Calculated properties

r²SCAN gives melt-quenched amorphous Fe₀.₆₈Zr₀.₁₆Si₀.₁₆ (remark: a learned potential made the glass) a mass density of 6.97 g cm⁻³.
r²SCAN gives Bi₂Ga₂Au₅Co (P3m1) a ρ of 12.53 g cm⁻³, an average nearest-neighbor distance ⟨d_NN⟩ of 2.646 Å, an a-axis lattice constant of 4.313 Å, a c lattice constant of 13.18 Å and a Ga-site bond length averaged over the 11 nearest neighbours of 3.150 Å.
PBEsol+DMFT gives Al₁₀Pt₂WMoTa₂ (Fmm2) (under 5 GPa pressure) a largest long-lived d-shell local moment in the paramagnetic state of 0.084 μB, a largest unscreened (instantaneous) d-shell local moment of 1.697 μB and a m*/m_band of 1.019.
r²SCAN predicts that Ga₄CoSc (Cmcm) has a shear modulus of 47.3 GPa, an E of 124 GPa, a Poisson ratio (ν) of 0.31, a ρ of 6.76 g cm⁻³, a bulk modulus of 106 GPa and a universal anisotropy factor A_U of 0.55.
GGA-PBEsol gives L12 AgPt₃ (Pm-3m) (under uniaxial strain of -1.6% in the [001] direction) a V/N of 15.2 Å³ per atom. Measurements on unstrained AgPt3 (Pm-3m) find a volume of 14.83 Å³/atom (diffraction).
r²SCAN gives the (331) surface of NiS (Fm-3m) (no spin) a specific surface energy of 0.55 J m-2.
r²SCAN predicts that MgAlBO4 (Pnma) has a Pugh's ductility index (B/G) of 1.47, a longitudinal sound velocity of 9.95 km s⁻¹, a shear wave velocity of 5.94 km s⁻¹, a Debye sound velocity v_D of 6.57 km s⁻¹, a θ_Debye of 954 K and a minimum lattice thermal conductivity κ_min of 2.9 W/m·K.
r²SCAN gives Cr₅Ge₃ (I4/mcm) (temp. 300 K) (remark: metallic, and in good metals electrons carry most of the heat; the lattice part leaves out scattering by electrons, so may be too high) a lattice component of thermal conductivity (κ_l) of 2.7 W/m·K, a lattice thermal conductivity without isotope scattering of 2.7 W/m·K, a lattice thermal conductivity at a grain size of 100 nm of 2.3 W/m·K, a phonon thermal diffusivity of 1.0 mm²/s, a volumetric specific heat at constant volume of 2.66 MJ/(m³ K) and a heat-capacity-weighted anharmonic linewidth-to-frequency ratio in percent of 2.6.
r²SCAN predicts that AgPd₃Ca₆ (P2₁/m) has an average Ca Bader charge of 1.27 e, an average Pd Bader charge of -2.00 e and an average Ag Bader charge of -1.60 e.
r2SCAN+rVV10 predicts that glassy Al₀.₅₉Ti₀.₂₉Zr₀.₁₂O₁.₇₀₅ (remark: a learned potential made the glass) has a k_min(300 K) in the Cahill-Pohl model of 1.3 W/m·K, a Cahill-Pohl lower limit to the thermal conductivity at high T of 1.6 W/m·K, a longitudinal wave velocity of 7.03 km s⁻¹ and a transverse sound velocity of 3.73 km s⁻¹.
r²SCAN predicts that Ni6CuGa5 (Cmmm) has a real permittivity ε′ at 633 nm of -2.7 and an imaginary permittivity ε″ at 633 nm of 11.
r2SCAN with HSE06 band edges gives F on O's site in Sc(TeO3)F (Pnna) (site 8e at 0.06 0.55 0.59) an E_ZPL (hole capture, initial charge 0) of 3.11 eV, a relaxation energy for hole capture in charge state 0 of 1.66 eV, a mean phonon energy ħω for hole capture at q = 0 of 50 meV, a lower limit of the Huang-Rhys parameter for hole capture at q = 0 of 32.9, a ΔE_b (classical, nonradiative hole capture, q = 0) of 0.32 eV and a luminescence band maximum for radiative capture of a hole by the defect with charge 0 of 1.45 eV.
self-consistent phonons (a learned potential corrected by r2SCAN+rVV10, on DFT's structure as the potential relaxed it when warm) gives VNbTe₂Cl₆O₂F₈ (Pm) (temperature: 300) a minimum static SCPH frequency in the supercell at 300 K with a machine-learned potential corrected to r2SCAN of 8 cm-1, a SCPH static frequency of the lowest cell-doubling phonon at 300 K with an r2SCAN-corrected MLIP of 8 cm-1, a static SCPH frequency of the lowest zone-center optical mode at 300 K using an r2SCAN-corrected MLIP of 39 cm-1, a lowest optical ω_static(Γ), if polar (SCPH, 300 K, r2SCAN-corrected MLP) of 39 cm-1, an anharmonicity score σ^A with quantum zero-point fluctuations at 300 K from SCPH using an r2SCAN-corrected machine-learned potential of 0.26 and a vibrational contribution to the free energy at 300 K by SCPH with an interatomic potential corrected to the r2SCAN level of 4.2 meV atom⁻¹.
r²SCAN gives Zn₃RuSc₁₀ (P6₃/mmc) a net spin moment of 0.12 μ_B/atom.
r2SCAN+rVV10 predicts that a film of NaCl-type indium monotelluride (100) on cubic strontium titanate (100) has a shortest interatomic distance across the interface of 2.09 Å and an interface dipole Δ of 1.80 eV.
r2SCAN+rVV10 gives amorphous Sb36Ge8Te56 (remark: a learned potential made the glass) a mass density of 5.80 g cm⁻³.
r²SCAN predicts that Al₄Ag₄Sc₃ (Immm) has a L* of 75, a CIE 1976 a* coordinate of 4, a b* of 8 and a C* (CIELAB color) of 9.
r²SCAN gives SnPb₂S₂Te (I4/mmm) a V/N of 28.5 Å³ per atom.
PBEsol+U predicts that Sr2Ir3O8 (C2/m) (remark: without LO-TO splitting) has an ω_max(Γ) of 641 cm-1.
r²SCAN predicts that CdCu₂O₄ (I4₁/amd) has a mean atoms-in-molecules (AIM) basin volume for Cu of 9.2 Å3, a mean atoms-in-molecules (AIM) basin volume for Cd of 16.5 Å3 and a mean atoms-in-molecules (AIM) basin volume for O of 12.7 Å3.
r2SCAN shifted to the HSE06 gap gives Na3(HSO4)(SO4) (P21/c) a static refractive index n(0) of 1.49, an ε_∞ of 2.22, an index of refraction at 589 nm of 1.50, a long-wavelength refractive-index anisotropy of 0.011, an optical anisotropy Δn (589 nm) of 0.012 and a constringence of 85. In experiments on it, the refractive index is 1.479 (at 589 nm, greatest principal value).
r2SCAN+U predicts that V₃TiO₈ (Cc) has an energy above hull (E_hull) of 23 meV atom⁻¹ and a ρ of 3.92 g cm⁻³.
r²SCAN predicts that Zr2VS4 (C2/m) (remark: metallic, and in good metals electrons carry most of the heat) has a Pugh's ductility index (B/G) of 1.54, a longitudinal sound velocity of 5.90 km s⁻¹, a shear wave velocity of 3.48 km s⁻¹, a Debye sound velocity v_D of 3.86 km s⁻¹, a θ_Debye of 430 K and a minimum lattice thermal conductivity κ_min of 1.0 W/m·K.
HISS predicts that PdPtCuTa (I-4m2) has a V/N of 14.6 Å³ per atom.
MACE-MPA-0 (machine-learned potential) predicts that Al₂PAs (I-42d) has a V/N of 22.0 Å³ per atom.
r²SCAN predicts that ZnMgBa₃ (Cmcm) has a K_0 of 14 GPa.
r²SCAN gives CuNi₃Y₄ (Pmm2) a shear modulus of 22.0 GPa, an E of 60.3 GPa, a Poisson ratio (ν) of 0.37, a ρ of 6.06 g cm⁻³, a bulk modulus of 76.5 GPa and a universal anisotropy factor A_U of 0.75.
r²SCAN gives antiperovskite Mn3SnN (Pm-3m) a mean atoms-in-molecules (AIM) basin volume for Mn of 11.6 Å3, a mean atoms-in-molecules (AIM) basin volume for Sn of 22.9 Å3 and a mean atoms-in-molecules (AIM) basin volume for N of 10.4 Å3.
r²SCAN predicts that Cu₃AsSe₂S₂(101) surface (C2) has a specific surface energy of 0.30 J m-2.
r²SCAN gives Cs3AlO3 (P21/c) an O rms displacement from equilibrium along a, ⟨u_a²⟩^(1/2), at 298 K of 0.135 Å, an RMS atomic displacement (O, b axis, 298 K) of 0.179 Å and a r.m.s. amplitude of thermal vibration of O along the c-axis at T = 298 K of 0.134 Å.
r²SCAN predicts that GaZnGd (P6₃/mmc) has an unscreened Drude plasma frequency ħω_p of 4.11 eV, a lowest bare plasma energy over all polarisations of 3.75 eV, a lowest plasmon energy of 13.96 eV, a localised surface plasmon Q factor (−ε_1/ε_2) for 633 nm light of 0.11, an α_s (opaque sample) of 47 % and a luminous transmittance T_lum for a 10 nm thin film of 32 %.
r²SCAN gives Au₂HfCa (P4/mmm) a plasma frequency ω_p of 4.68 eV, an rms band velocity at the Fermi level of 5.66 ×10⁵ m/s, a product of resistivity and mean free path of 13.7 ×10⁻¹⁶ Ω m², a minimum plasma energy ħω_p of 2.83 eV, a largest intraband plasma frequency of 5.37 eV and a resistivity–mean free path product along the best axis of 10.9 ×10⁻¹⁶ Ω m².